compound & space group & theory & result & experimental value \\
\hline
MoCrAl2B2 & Amm2, orthorhombic & r²SCAN & wavelength (dip in reflectance) 460 nm; reflectance (dip in reflectance) 46 % & - \\
Sr3LaNi2O8 & Amm2, orthorhombic & r2SCAN+U & nearest neighbours (Ni–O) 1.91 Å; nearest neighbours (La–O) 2.42 Å; nearest neighbours (Sr–O) 2.47 Å & - \\
rutile (TiO2) & - & r²SCAN & energy of formation -3.3 eV/atom & formation enthalpy = -943.9 kJ/mol (298 K, CODATA review of thermochemical data) \\
Y2Se2S & Cmcm, orthorhombic & r²SCAN & mean phonon frequency (Y) 136 cm-1; mean phonon frequency (Se) 134 cm-1; mean phonon frequency (S) 245 cm-1 & - \\